DFT results

compound	space group	case	method	remark	result	experiment
As3B5PSb	R3m, No. 160	(0001) biaxial strain, ε = -0.5%	HSE06	-	calculated minimum direct energy gap 2.348 eV	-
AsB5N2P2	I-4m2, No. 119	-2% axial strain in the [001] direction	r2SCAN50	-	calculated minimum direct energy gap 3.409 eV	-
N2STi2	I4/mmm, No. 139	-	HSE06	-	calculated minimum direct energy gap 1.152 eV; directional harmonic mean hole mass ⟨1/m_h*⟩⁻¹ 0.499 mₑ; Hill-averaged shear modulus G_H 42.92 GPa; Young's modulus (Voigt–Reuss–Hill average) 117.8 GPa; stiffness matrix element C11 205.4 GPa; stiffness matrix element C12 143.5 GPa	-
Br	I4/m	-	GLLB-SC	-	calculated minimum direct energy gap 3.101 eV	-
O8SSeTe2	Cm, No. 8	(010) biaxial strain, ε = +3%	HSE06	-	calculated minimum direct energy gap 4.463 eV	-
ordered In0.5Ga0.5N	R-3m, No. 166	+1.6% equibiaxial strain in (10-10), other strain components zero	LAK	-	calculated minimum direct energy gap 1.161 eV	In0.5Ga0.5N (alloy, wurtzite, P63mc): band gap = 1.75 eV (film, 295 K, optical absorption)
BaBeCaSb2	Cmc2_1, No. 36	at a pressure of 1 GPa	PBEsol	doubtful: the gap is so narrow that the bands may be crossed or inverted	calculated minimum direct energy gap 0.253 eV	-
CI2Sc2	P-3m1, No. 164	-	HSEsol	-	calculated minimum direct energy gap 1.912 eV	-
AlAsIn2P2	I-4m2, No. 119	(001) biaxial strain, ε = -1.6%	PBEsol+D3(BJ)	-	calculated minimum direct energy gap 0.823 eV	-
BeCu2SnTe4	I-4, No. 82	-	HSE06	-	calculated minimum direct energy gap 0.962 eV	-
indium sesquioxide	C2/m, No. 12	(001) biaxial strain, ε = -1.5%	r²SCAN	-	calculated minimum direct energy gap 1.370 eV	unstrained In2O3 (cubic bixbyite, Ia-3): band gap = 2.9 eV
ordered GaTe0.5Se0.5	P6_3mc, No. 186	-	evGW0@r2SCAN	-	calculated minimum direct energy gap 1.646 eV	GaTe0.5Se0.5 (alloy, monoclinic, C2/m): band gap = 1.8 eV (nanostructure, photoluminescence)